{"compound": "monoclinic AgBi3Te5", "space_group": "C2/m, #12", "system": "vacancy on the tellurium sublattice, Wyck. 4i, x/a = 0.34, y/b = 0, z/c = 0.76", "method": "r²SCAN+rVV10 with HSE06 band edges", "remark": "further charges may be stable", "E(2+/0) - E_VBM [eV]": 0.15, "E_CBM - E(2+/0) [eV]": 0.45}
{"compound": "BaDy2NiO5", "space_group": "Immm", "method": "r²SCAN+U", "remark": "4f levels left out", "calculated Eg [eV]": 2.69}
{"compound": "cubic TaRuIrZn", "space_group": "F-43m, #216", "method": "DFT-r2SCAN", "incompressibility [GPa]": 266}
{"compound": "Pmmn CuTe(001) on R-3m B6O(10-11)", "method": "r²SCAN+rVV10", "remark": "this method failed a lab check: work of separation", "work of separation (WoS) [J/m²]": 1.57}
{"compound": "rhombohedral Sc4CuGaAl2", "space_group": "R-3m, #166", "method": "DFT-r2SCAN", "abs(CQ) for Ga [MHz]": 2.08, "highest ν_NQR(Ga) [MHz]": 1.04, "Vzz(Al) [×10²¹ V/m²]": 0.21, "electric field gradient asymmetry η at the aluminum nucleus": 0.00, "abs(CQ) for Al [MHz]": 0.749, "highest ν_NQR(Al) [MHz]": 0.225}
{"compound": "rhombohedral Li8Pb3", "space_group": "R-3m, #166", "method": "DFT-r2SCAN", "ρa(300 K) [uOhm cm]": 18, "ρc(300 K) [uOhm cm]": 51}
{"compound": "triclinic Ba2Zn2B6O13", "space_group": "P-1, #2", "method": "DFT-r2SCAN", "dimensionless Fröhlich coupling strength for electrons": 3.83, "electron-polaron binding energy Eb [meV]": 170, "electron effective mass including polaronic renormalisation [m_e]": 1.5, "average LO phonon energy [meV]": 41}
{"compound": "w-AlN", "system": "substitutional oxygen impurity at the nitrogen site complexed with a substitutional titanium impurity at the aluminum site", "method": "PBE0", "E(2+/1+) - E_VBM [eV]": 2.87, "E(1+/0) - E_VBM [eV]": 4.42, "E(0/1-) - E_VBM [eV]": 5.67}
{"compound": "Au8Ga2Si", "space_group": "C2/m", "method": "DFT-HSE06", "calculated Eg [eV]": 0.00}
{"compound": "ScMo4", "space_group": "I4/m", "method": "DFT-r2SCAN", "abs(CQ) for Mo [MHz]": 2.46, "highest ν_NQR(Mo) [MHz]": 0.681}
{"compound": "Ag4Se", "space_group": "I4/m", "method": "DFT-r2SCAN", "ε1 at 633 nm": 3.7, "ε2 at 633 nm": 14}
{"compound": "monoclinic Ba3SrMg4F16", "space_group": "Cm, #8", "system": "holes", "method": "HSE06+SOC", "remark": "The holes are so heavy that they may hop rather than move in bands, which the calculation assumes", "thermoelectric power (TEP) at 300 K with doping of 1e+18 per cubic centimetre [uV/K]": 716, "thermoelectric power (TEP) at 300 K with doping of 1e+19 per cubic centimetre [uV/K]": 517, "thermoelectric power (TEP) at 300 K with doping of 1e+20 per cubic centimetre [uV/K]": 318, "thermoelectric power (TEP) at 300 K with doping of 1e+21 per cubic centimetre [uV/K]": 114}
{"compound": "tetragonal AlBN2", "space_group": "P-4m2, #115", "method": "DFT-PBEsol", "frequency of the lowest Γ-point optical mode (negative values denote imaginary frequencies) [cm-1]": 423.5, "isotropic average of the lattice thermal conductivity tensor at 300 K [W m⁻¹ K⁻¹]": 115.2, "κ_lat ⊥ c at 300 K [W m⁻¹ K⁻¹]": 123.0, "lattice thermal conductivity κL along c at 300 K [W m⁻¹ K⁻¹]": 99.66, "orientation-averaged phonon thermal conductivity at 300 K for isotopically pure material [W m⁻¹ K⁻¹]": 118.0}
{"compound": "Co2NbSi2", "space_group": "I4/mmm", "system": "+2.4% biaxial strain in the (100) plane", "method": "SevenNet-l3i5 (machine-learned potential)", "frequency of the lowest Γ-point optical mode (negative values denote imaginary frequencies) [cm-1]": 154.4}
{"compound": "orthorhombic TaAl3", "space_group": "Pmmn, #59", "method": "DFT-r2SCAN", "partial DOS of Ta 5d states at EF per eV and Ta atom": 0.13, "partial DOS of Al 3p states at EF per eV and Al atom": 0.013}
{"compound": "orthorhombic Y3MgAgAu2Cd2", "space_group": "Amm2, #38", "method": "DFT-r2SCAN", "reflectivity (450 nm) [%]": 55, "reflectivity (550 nm) [%]": 60, "reflectivity (633 nm) [%]": 60, "reflectivity (650 nm) [%]": 59}
{"compound": "monoclinic LiNbO3", "space_group": "C2/c, #15", "method": "DFT-r2SCAN", "elastic tensor component C11 [GPa]": 179, "elastic tensor component C12 [GPa]": 116, "elastic tensor component C13 [GPa]": 21.9, "elastic tensor component C22 [GPa]": 165, "elastic tensor component C23 [GPa]": 12.1, "elastic tensor component C33 [GPa]": 122}
{"compound": "orthorhombic AgAlTeSe", "space_group": "I212121, #24", "method": "r²SCAN+SOC", "intrinsic a-axis conductivity per unit relaxation time (σa/τ) at T = 900 K [×10¹⁸ per Ω m s]": 0.00055, "σb/τ (undoped, 900 K) [×10¹⁸ per Ω m s]": 0.00054, "intrinsic c-axis conductivity normalised by the relaxation time τ at 900 K [×10¹⁸ per Ω m s]": 0.00059}
{"compound": "monoclinic Ca3Mg2Zn2", "space_group": "C2/m, #12", "method": "DFT-r2SCAN", "volume-normalized absorption cross section of a small nanosphere in water (400–700 nm) [μm²/μm³]": 32, "volume-normalized absorption cross section of a small nanosphere in water (700–1350 nm) [μm²/μm³]": 3.5}
{"compound": "orthorhombic VW14Mo", "space_group": "Cmmm, #65", "method": "DFT-r2SCAN", "shear modulus [GPa]": 153, "modulus of elasticity in tension [GPa]": 394, "negative ratio of transverse to axial strain": 0.29, "density [g/cm^3]": 18, "bulk modulus [GPa]": 311, "universal elastic anisotropy index": 0.04}
{"compound": "tetragonal CrFe2Co", "space_group": "P4/mmm, #123", "method": "DFT-r2SCAN", "Cr local moment [μ_B]": -3.02, "Fe local moment [μ_B]": 2.57, "Co local moment [μ_B]": 1.30}
{"compound": "tetragonal Cs2RbNbOF5", "space_group": "I4mm, #107", "method": "TM", "remark": "doubtful: it includes the strain energy of another functional's geometry", "formation energy [eV atom⁻¹]": -2.87}
{"compound": "hexagonal Sc6RhTe2 (11-20) surface", "space_group": "P-62m, #189", "system": "terminated by Sc over 2 Sc and, on the other side, terminated by Sc over 2 Sc and RhTe2", "method": "DFT-r2SCAN", "average surface energy [J/m²]": 0.98, "average tensile surface stress (τ11 + τ22)/2 [N/m]": 0.0}
{"compound": "rhombohedral NiPd2Sn4", "space_group": "R-3m, #166", "method": "DFT-r2SCAN", "formation energy [eV atom⁻¹]": -0.31}
{"compound": "cubic ordered Ga0.5Al1.5O3", "space_group": "Ia-3, #206", "experimental value": "Ga0.5Al1.5O3 (alloy, R-3c): band gap = 7.88 eV (film, XPS energy-loss onset)", "method": "DFT-HSE06", "calculated Eg^dir [eV]": 6.40, "density [g/cm^3]": 4.53, "energy above the lowest-energy combination of other phases [meV atom⁻¹]": 56}
{"compound": "Cs5AuI4", "space_group": "I4/mmm", "method": "PET-MAD-S 1.6+D3(BJ) (machine-learned potential)", "formation energy [eV atom⁻¹]": -1.62}
{"compound": "Y6MoO12", "space_group": "R-3", "system": "electrons", "method": "r²SCAN+SOC", "remark": "The electrons are so heavy that they may hop rather than move in bands, which the calculation assumes", "maximum S²σ/τ at 300 K [×10¹⁰ W/(m K² s)]": 4.5, "maximum S²σ/τ at 600 K [×10¹⁰ W/(m K² s)]": 3.3, "maximum S²σ/τ at 900 K [×10¹⁰ W/(m K² s)]": 2.9}
{"compound": "monoclinic KCdVBr6", "space_group": "C2/c, #15", "method": "r²SCAN+U+rVV10", "Vzz(K) [×10²¹ V/m²]": -0.53, "electric field gradient asymmetry η at the potassium nucleus": 0.27, "abs(CQ) for K [MHz]": 0.777, "highest ν_NQR(K) [MHz]": 0.393, "Vzz(Cd) [×10²¹ V/m²]": 1.35, "electric field gradient asymmetry η at the cadmium nucleus": 0.76}
{"compound": "monoclinic MgZn2Ge3As6", "space_group": "C2, #5", "method": "DFT-PBEsol", "frequency of the lowest Γ-point optical mode (negative values denote imaginary frequencies) [cm-1]": 62.71}
{"compound": "HgGa4As4S", "space_group": "Cm", "method": "HSE06+D3", "calculated Eg [eV]": 1.33}
{"compound": "tetragonal ThCr2Ge2 (001) surface", "space_group": "I4/mmm, #139", "method": "DFT-PBEsol", "surface energy σ [J/m²]": 1.87}
{"compound": "tetragonal FeNi6Ge", "space_group": "P4/mmm, #123", "system": "substitutional platinum impurity at the iron site, 1/4 substitution", "method": "PET-OMat-S (machine-learned potential)", "substitution energy E_sub [eV]": 0.27}